Simulation summary

With r²SCAN + spin-orbit coupling, we obtain for tetragonal Ni14WTa (space group P4/mmm) a spin magnetisation of 0.25 T. With r2SCAN, we obtain for monoclinic Zn8Au3 (space group C2/m) a formation energy of -0.15 eV per atom. With r2SCAN, we obtain for monoclinic CrLaO4F (space group C2/m) a formation energy of -2.87 eV per atom. With r2SCAN, we obtain for tetragonal Cd2PuLaAs2O2 (space group P4mm) an electron mass (in the ab plane) of 25 m_e. With r2SCAN, we obtain for PuNi3-type Ir3Nd a states at the Fermi level per eV per atom of its element (Nd 5d) of 0.33 and a states at the Fermi level per eV per atom of its element (Ir 5d) of 0.91. With r²SCAN + spin-orbit coupling, we obtain for Ca3PN (space group Pm-3m) a undoped carriers of each sign (600 K) of 7.9e+14 per cm³ and a undoped carriers of each sign (900 K) of 6.2e+16 per cm³. With r2SCAN, we obtain for cubic PtPS (space group P213) a mean Bader basin volume (Pt) of 17.9 Å³, a mean Bader basin volume (P) of 14.0 Å³ and a mean Bader basin volume (S) of 17.9 Å³. With LDA, we obtain for cubic CuTi3 (space group Pm-3m) (-1% isotropic strain within the (110) plane) a volume of 14.5 Å³ per atom. In the lab, unstrained CuTi3 (P4/mmm) shows a volume of 15.53 Å³/atom (diffraction). With r²SCAN0, we obtain for a neutral O monovacancy in trigonal sodium sulphite (Na2SO3) (space group P-3) (36-atom simulation cell) a computed widest gap near the Fermi level of 5.194 eV and a computed gap between filled and empty levels of 5.194 eV. Calculations on rhombohedral Mg2La4Ca (space group R-3m) with r2SCAN yield an interband ε2 (3 eV) of 7.4 and an interband ε2 (5 eV) of 3.3. Calculations on monoclinic NbInCoS3 (space group P21/m) with r2SCAN yield a field gradient Vzz (Co) of 3.46 ×10²¹ V/m², a field gradient's asymmetry (Co) of 0.70, a quadrupole coupling size (Co) of 35.1 MHz, a highest NQR line (Co) of 7.14 MHz, a field gradient Vzz (In) of 4.82 ×10²¹ V/m² and a field gradient's asymmetry (In) of 0.93. Calculations on a VSi2/Si(111) stack, with segregated S with r²SCAN with HSE06 band edges (remark: this method failed its lab check) yield an electron barrier of 0.40 eV and a hole barrier of 0.72 eV. With r²SCAN+rVV10 with HSE06 band edges, we obtain for In2Se3-tet/PtTe2 bilayer an electron barrier from the lower sheet into the upper of -0.0369 eV. With r²SCAN+rVV10 with HSE06 band edges, we obtain for P-4m2 InGaSb2(100) [zincblende (110)] on I-42d CuInTe2(110) (remark: not checked against measurements) a valence offset (film less substrate) of 0.46 eV and a conduction offset (film less substrate) of -0.26 eV. Calculations on tetragonal ordered Ga0.2Al0.8P (space group I-4) (+0.8% isotropic strain within the (001) plane) with PET-OMAD-S+D3(BJ) (machine-learned potential) yield an energy relative to the unstrained cell of 0.902 meV/atom and a mean in-plane stress, positive in tension of 0.919 GPa. Calculations on tetragonal Al4Ni2Fe (space group I4/mmm) with r2SCAN yield a bulk modulus of 140 GPa. Calculations on monoclinic GeSi2Se6 (space group C2/c) with r²SCAN+rVV10 yield an electron mass (at 20° from the normal to the bc plane) of 0.35 m_e, an electron mass (along b) of 0.66 m_e and an electron mass (at 20° from c) of 1.5 m_e. With r2SCAN, we obtain for Mg2NbN3 (space group C2/m) a net magnetic moment of 0.00 μB per atom. Calculations on La5C2Br9 (space group Pnma) with r²SCAN+rVV10 shifted to the HSE06 gap yield a computed onset above band gap of 0.09 eV, an onset of direct absorption at 10 per μm of 2.69 eV, a direct absorption at 589 nm of 0.00 per μm and an efficiency of an ideal solar cell 0.5 μm thick by direct absorption of 11.0 %. Calculations on hexagonal Sr3SbN (space group P63/mmc) with r²SCAN + spin-orbit coupling yield a undoped carriers of each sign (600 K) of 3.4e+14 per cm³ and a undoped carriers of each sign (900 K) of 3.7e+16 per cm³. Calculations on Heusler Co2FeGe (space group Fm-3m) with LAK yield a net magnetic moment of 1.50 μB per atom. Experimentally, it has a saturation moment per atom of 1.43 μB (L2_1). Calculations on orthorhombic HgLi2SI2 (space group Cmc21) with HSE06 yield a computed band gap of 4.03 eV. With HSE06, we obtain for a Ge substitutional on Si in amorphous Si36.36O45.45N18.18 (remark: this method missed its lab check in oxides; a learned potential made the glass; HSE06 spreads holes too much in silica) a standard deviation over sites of the vertical level above valence band (charge -1 to 0) of 0.96 eV and a standard deviation over sites of the vertical level above valence band (charge -2 to -1) of 0.77 eV. Calculations on rhombohedral Au9BaSb2 (space group R-3m) with r2SCAN yield a colour CIELAB (L*) of 80, a colour CIELAB (a*) of 2, a colour CIELAB (b*) of 2 and a colour CIELAB (C*) of 3. Calculations on rhombohedral Zn2Mg15Sr2 (space group R-3m) with r2SCAN yield a reflectance (450 nm) of 81 %, a reflectance (550 nm) of 81 %, a reflectance (633 nm) of 81 % and a reflectance (650 nm) of 80 %. Calculations on monoclinic Ni5Co2Hf2 (space group C2/m) with r2SCAN yield a sizes of spin moments (with spin-orbit coupling, Co) of 1.61 μB. With r²SCAN with HSE06 band edges, we obtain for an YH2/GaN(0001) stack (remark: this method failed its lab check) an electron barrier of 0.40 eV and a hole barrier of 2.75 eV. Calculations on orthorhombic TlNa3O2 (space group Pnma) with r2SCAN yield an elastic constant (C11) of 81.1 GPa, an elastic constant (C12) of 25.7 GPa, an elastic constant (C13) of 25.8 GPa, an elastic constant (C22) of 80.6 GPa, an elastic constant (C23) of 24.2 GPa and an elastic constant (C33) of 69.2 GPa. Calculations on monoclinic ordered Zr0.5Ti0.5Se3 (space group Pm) with r²SCAN+D3(BJ) yield a density of 5.578 g/cm³, a mean distance to the nearest neighbour of 2.497 Å, a lattice constant a of 5.374 Å, a lattice constant b of 3.656 Å, a lattice constant c of 9.368 Å and a β of the conventional cell of 97.54 °. Calculations on orthorhombic AlW3Ta4 (space group Pmmm) with r2SCAN yield a mean Bader basin volume (Ta) of 15.7 Å³, a mean Bader basin volume (W) of 19.5 Å³ and a mean Bader basin volume (Al) of 13.2 Å³. Calculations on tetragonal SnGaAg4CsAs4Se12 (space group I-4) with HSE06 yield a computed least direct gap of 1.68 eV and a computed band gap with spin-orbit coupling of 1.58 eV. With MACE-MPA-0 (machine-learned potential), we obtain for Ba3SrHf2Se4S4 (space group P1) a shear modulus (Hill average) of 11.29 GPa, a Young's modulus (Hill average) of 29.82 GPa, a highest zone-centre vibration of the computed cell of 367.6 cm⁻¹, an energy of mixing from Ba3SrHf2S8 and Ba3SrHf2Se8 in the C2 structure of -3.595 meV/atom, a Poisson's ratio (Hill average) of 0.321 and a longitudinal speed of sound in a polycrystal of 3.014 km/s.